{"compound": "La1 Th2", "space_group": "I4/mmm", "method": "r2SCAN", "formation energy [eV per atom]": 0.04}
{"compound": "Cd2 Co3 O8", "space_group": "C2/m", "method": "r2SCAN", "formation energy [eV per atom]": -1.19}
{"compound": "Ag2 Sc1", "space_group": "I4/mmm", "method": "LDA", "formation energy [eV per atom]": -0.37}
{"compound": "Hg1 P2", "space_group": "P3̄m1", "method": "r2SCAN+D4", "formation energy [eV per atom]": 0.04}
{"compound": "LiSbTe2", "space_group": "R-3m", "method": "PBEsol", "formation energy [eV per atom]": -0.45}
{"compound": "GeIrO4", "space_group": "I41md", "method": "r2SCAN", "formation energy [eV per atom]": -1.35}
{"compound": "In1 N1 Sr3", "space_group": "Pm3̄m", "method": "r2SCAN", "formation energy [eV per atom]": -0.59}
{"compound": "EuGe2-type calcium disilicide", "space_group": "P3̄m1", "expt.": "CaSi2 (C12, R-3m): formation enthalpy = -151 kJ/mol, or -0.522 eV/atom (298 K)", "method": "vdW-DF-C09", "formation energy [eV per atom]": -0.46}
{"compound": "Be2 Y1", "space_group": "Fd3̄m", "method": "r2SCAN", "formation energy [eV per atom]": 0.08}
{"compound": "Cu2NiO3", "space_group": "Cccm", "method": "r2SCAN", "formation energy [eV per atom]": -0.88}
{"compound": "Cd1 Se2 Tl2", "space_group": "Ibam", "method": "r2SCAN+rVV10", "formation energy [eV per atom]": -0.49}
{"compound": "Mg2 Zn1", "space_group": "Fm3̄m", "method": "PET-MAD-S 1.6 (machine-learned potential)", "formation energy [eV per atom]": 0.05}
{"compound": "CeAuSn", "space_group": "P63mc", "method": "r2SCAN", "formation energy [eV per atom]": -0.90}
{"compound": "anti-NiAs-type rhodium monoboride", "method": "r2SCAN", "formation energy [eV per atom]": -0.43}
{"compound": "MnAs (manganese arsenide)", "space_group": "P6/mmm", "expt.": "MnAs (P63/mmc): formation enthalpy = -59.9 kJ/mol (powder)", "method": "r2SCAN", "formation energy [eV per atom]": -0.17}
{"compound": "K1 Sc1 Te2", "space_group": "R3̄m", "method": "r2SCAN+rVV10", "formation energy [eV per atom]": -1.49}
{"compound": "Co1 Ga1 Zr1", "space_group": "P6̄2m", "method": "r2SCAN", "formation energy [eV per atom]": -0.53}
{"compound": "Ca2 I1 P1", "space_group": "R3̄m", "method": "PBE", "formation energy [eV per atom]": -1.43}
{"compound": "As2 Nb3 Se5", "space_group": "P4₂/mnm", "method": "r2SCAN", "formation energy [eV per atom]": -0.78}
{"compound": "H1 Mn3 Pt1", "space_group": "P4̄m2", "method": "r2SCAN", "formation energy [eV per atom]": -0.37}
{"compound": "Rb2 Sn1 Te5", "space_group": "I4/mcm", "method": "r2SCAN+rVV10", "formation energy [eV per atom]": -0.66}
{"compound": "PbSO₄ (lead sulfate)", "space_group": "C2/m", "expt.": "PbSO4 (BaSO4 type, Pnma): formation enthalpy = -219.9 kcal/mol, or -1.589 eV/atom (298 K)", "method": "PBE", "formation energy [eV per atom]": -1.40}
{"compound": "Al2SbAs", "space_group": "P-4m2", "system": "1 + 1 superlattice", "method": "r2SCAN", "formation energy [eV per atom]": -0.41}
{"compound": "KICl₂ (potassium dichloroiodate)", "space_group": "R3̄m", "method": "PBEsol", "formation energy [eV per atom]": -1.15}